GeLaPd in P$\bar{6}$m2 was studied in r2SCAN, where its electronic DOS at the Fermi energy equals 0.38 per eV per atom.

Within r2SCAN, Ta$_{10}$W in C2/m is found to have a 44 component of the elastic stiffness tensor in Voigt notation of 65.5 GPa, a 55 component of the elastic stiffness tensor in Voigt notation of 63.6 GPa, a 66 component of the elastic stiffness tensor in Voigt notation of 71.0 GPa, a 15 component of the elastic stiffness tensor in Voigt notation of -4.2 GPa, a 25 component of the elastic stiffness tensor in Voigt notation of 5.9 GPa and a 35 component of the elastic stiffness tensor in Voigt notation of -4.6 GPa.

CaCuScTe3 in Cmcm was studied in r2SCAN+rVV10, where its mean atoms-in-molecules (AIM) basin volume for Ca equals 15.0 Å³, its mean atoms-in-molecules (AIM) basin volume for Cu equals 15.3 Å³, its mean atoms-in-molecules (AIM) basin volume for Sc equals 11.8 Å³ and its mean atoms-in-molecules (AIM) basin volume for Te equals 38.4 Å³.

Within r2SCAN+rVV10, a hexagonal Ti(10$\bar{1}$0)/marcasite-type NiSb$_{2}$(101) stack, fit 2 is found to have an ideal work of separation (W$_{sep}$) of 3.11 J/m², a shortest interfacial contact distance of 2.50 angstrom and a CPD of -0.779 eV.

Bi6RuO12 in P-1 was studied in r2SCAN, where its average second-order on-site IFC of Bi atoms equals 183 N/m, its average second-order on-site IFC of Ru atoms equals 501 N/m and its average second-order on-site IFC of O atoms equals 127 N/m.

Na3V(AsO4)(CO3) in P21/m was studied in r2SCAN+U, where its electron occupation of the 3d subshell per vanadium atom equals 3.5, its centroid of the occupied V 3d PDOS (E$_{VBM}$ = 0) equals -0.87 eV, its electron occupation of the 2p subshell per carbon atom equals 1.4, its centroid of the occupied C 2p PDOS (E$_{VBM}$ = 0) equals -8.81 eV, its electron occupation of the 4s subshell per arsenic atom equals 0.5 and its centroid of the occupied As 4s PDOS (E$_{VBM}$ = 0) equals -10.99 eV.

Within r2SCAN, Fe$_{2}$Mo$_{2}$Y in I4/mmm is found to have an electron occupation of the 4d subshell per yttrium atom of 2.1, an Y 4d-band center vs. E$_{F}$ (occupied states) of -2.27 eV, an electron occupation of the 4d subshell per molybdenum atom of 5.3, a Mo 4d-band center vs. E$_{F}$ (occupied states) of -2.70 eV, an electron occupation of the 3d subshell per iron atom of 6.8 and a Fe 3d-band center vs. E$_{F}$ (occupied states) of -2.33 eV.

Within r2SCAN+rVV10, PbSe$_{2}$(110) in Pa$\bar{3}$ (top layer PbSe$_{2}$ (out of Pb$_{2}$Se$_{2}$), then Se and, on the other side, top layer Se, then Pb (out of Pb$_{2}$Se$_{2}$) and Se) is found to have a γ$_{avg}$ of 0.38 J/m² and a mean tensile surface stress τ (in-plane average) of 0.4 N/m.

Within r2SCAN, Cu$_{5}$O$_{12}$P$_{2}$ in P2$_{1}$/c is found to have a Cu 3d partial density of states at the Fermi level per eV per Cu atom of 0.19, a P 3p partial density of states at the Fermi level per eV per P atom of 0.004 and an O 2p partial density of states at the Fermi level per eV per O atom of 0.12.

Within r2SCAN+rVV10, a fcc Pd(111)/monoclinic HgCdO$_{2}$(100) stack (remark: this method failed a lab check: work of separation) is found to have an ideal work of separation (W$_{sep}$) of 1.53 J/m².

Within r2SCAN with HSE06 band edges, interstitial O in Ba3Y2O6 in I4/mmm (in the growth that favours it most) (remark: further charges may be stable) is found to have an E$_{f}$(q = -2, E$_{F}$ = E$_{VBM}$) of 2.91 eV.

Conduction-band electrons in LiMoS$_{2}$ in P$\bar{1}$ was studied in HSE06+SOC, where its maximum PF/τ at 300 K equals 17 ×10¹⁰ W/(m K² s), its maximum PF/τ at 600 K equals 30 ×10¹⁰ W/(m K² s) and its maximum PF/τ at 900 K equals 33 ×10¹⁰ W/(m K² s).

Within r2SCAN+U, CaEu2AsBr3 in No. 123 is found to have a mean atomic spin moment of europium including its induced spin density of 6.97 Bohr magnetons.

marrite (AgAsPbS$_{3}$) was studied in r2SCAN, where its m* of holes at 19° from the a-axis equals 0.79 m0, its m$_{h}$* along b equals 3.3 m0 and its hole mass 19° off the ab-plane normal equals 4.1 m0.

a fcc Cu(110)/β-PbF$_{2}$(110) stack, fit 3 was studied in r2SCAN+rVV10, where its shortest interfacial contact distance equals 2.04 angstrom and its interface dipole (ID) equals 1.00 eV.

In experiments on CdP2 (P43212), the band gap is 2.02 eV (single crystal, 293 K). Within HSE06, β-CdP$_{2}$ in P4$_{3}$2$_{1}$2 is found to have a calculated direct gap E$_{g}$^dir of 2.30 eV.

Within r2SCAN, Ir-193 Mossbauer data on CsIrO$_{4}$ in I4$_{1}$/a is found to have a δ(Ir) relative to metallic Ir of 2.38 mm/s.

CsRb2MgBr5 in Immm (+0.75% biaxial strain in the (100) plane) was studied in r2SCAN, where its lowest ω$_{opt}$(Γ) (< 0 if imaginary) equals 38.70 cm⁻¹, its ⟨ε$_{∞}$⟩ equals 2.639 and its orientationally averaged refractive index in the long-wavelength limit equals 1.625.

Experiment gives In0.5Ga0.5As (alloy, F-43m) a band gap of 0.75 eV. Within G₀W₀@r2SCAN, CuAu-type In$_{0.5}$Ga$_{0.5}$As is found to have an onset of fast impact ionization (II) by conduction electrons in one-shot GW of 5.65 eV, a calculated G0W0 quasiparticle gap used in the ionisation rate calculation of 0.64 eV, a G0W0 onset of fast hole-initiated impact ionisation of 4.1 eV and a one-shot GW lifetime of electrons 15 eV above the bottom of the conduction band of 0.54 fs.

Ga$_{2}$GeMgN$_{4}$ in I$\bar{4}$2m was studied in r2SCAN, where its principal component of the electric field gradient at the nitrogen site equals -4.44 ×10²¹ V/m², its asymmetry parameter η of the N EFG tensor equals 0.40, its magnitude of the N quadrupole coupling constant equals 2.20 MHz and its max. NQR freq. (N) equals 1.87 MHz.

GaSc$_{2}$Si in P2$_{1}$/m was studied in r2SCAN, where its volume per atom equals 19.0 A^3/atom.

NiRh$_{3}$Sc$_{2}$ in R$\bar{3}$m was studied in r2SCAN, where its principal component of the electric field gradient at the scandium site equals -0.41 ×10²¹ V/m², its asymmetry parameter η of the Sc EFG tensor equals 0.00, its magnitude of the Sc quadrupole coupling constant equals 2.17 MHz, its max. NQR freq. (Sc) equals 0.464 MHz, its principal component of the electric field gradient at the nickel site equals -0.92 ×10²¹ V/m² and its asymmetry parameter η of the Ni EFG tensor equals 0.00.

CdMnSn in P4/nmm was studied in MACE-MPA-0 (machine-learned potential) (remark: not the ground state), where its E$_{f}$ equals 0.11 eV/atom.

Within r2SCAN+rVV10 shifted to the HSE06 gap, C22H27Cl2NPb in C2 is found to have a refractive index at 589 nm at 21° to the c axis of 1.79, an index of refraction for b-polarized light (589 nm) of 1.82 and a n(589 nm) at 63° from the a axis of 1.83.

Within r2SCAN, SSeW in R3m is found to have a density ρ of 8.03 g cm⁻³, a signed distance to the hull of all other phases (positive above) of 9 meV atom⁻¹ and an E$_{coh}$ per atom of 5.23 eV/atom.

Within r2SCAN, La2N2Se in C2/c (at 300 K) is found to have a κ$_{lat}$ of 3.2 W m⁻¹ K⁻¹, an isotope-pure lattice thermal conductivity (LTC) of 3.2 W m⁻¹ K⁻¹, a lattice thermal conductivity at a grain size of 100 nm of 2.4 W m⁻¹ K⁻¹, a lattice component of thermal diffusivity of 1.8 mm²/s, a volumetric heat capacity at constant volume of 1.76 MJ/(m³ K) and a heat-capacity-weighted anharmonic linewidth (% of frequency) of 2.0.

Within r2SCAN, HoBi2O4Cl in P4/mmm (at 300 K) is found to have a median mean free path of heat carriers of 27 nm, a κ-weighted median phonon speed of 2.2 km/s and a median relaxation time τ of the heat carriers of 13 ps.

C$_{8}$H$_{7}$EuO$_{9}$S in P$\bar{1}$ was studied in r2SCAN+rVV10, where its energy above the ground-state hull equals 137 meV atom⁻¹, its E$_{coh}$ per atom equals 5.17 eV/atom and its density ρ equals 2.60 g cm⁻³.

HfIn$_{5}$Pt in P4/mmm was studied in HSE06, where its E$_{f}$ equals -0.28 eV/atom.

Electrons in RbAl(NH2)4 in P4/n was studied in HSE06+SOC, where its thermoelectric power (TEP) at 900 K with doping of 1e+18 per cubic centimetre equals -528 uV/K, its thermoelectric power (TEP) at 900 K with doping of 1e+19 per cubic centimetre equals -331 uV/K and its thermoelectric power (TEP) at 900 K with doping of 1e+20 per cubic centimetre equals -151 uV/K.

Hf$_{Nb}$ (site 2 of 2) in MnNb$_{2}$S$_{4}$Se$_{2}$ in P3m1 (1/8 substitution) was studied in HSE12 (remark: not the ground state), where its cell spin magnetic moment equals 18.82 Bohr magnetons and its largest local spin magnetic moment μ$_{spin}$ equals 3.947 Bohr magnetons.

FeHfTe(110) in F$\bar{4}$3m (atoms: as cut) was studied in r2SCAN+rVV10, where its VBM depth below vacuum (semi-local functional) equals 4.14 eV and its surface electron affinity E$_{ea}$ calculated with a semilocal XC functional equals 2.74 eV.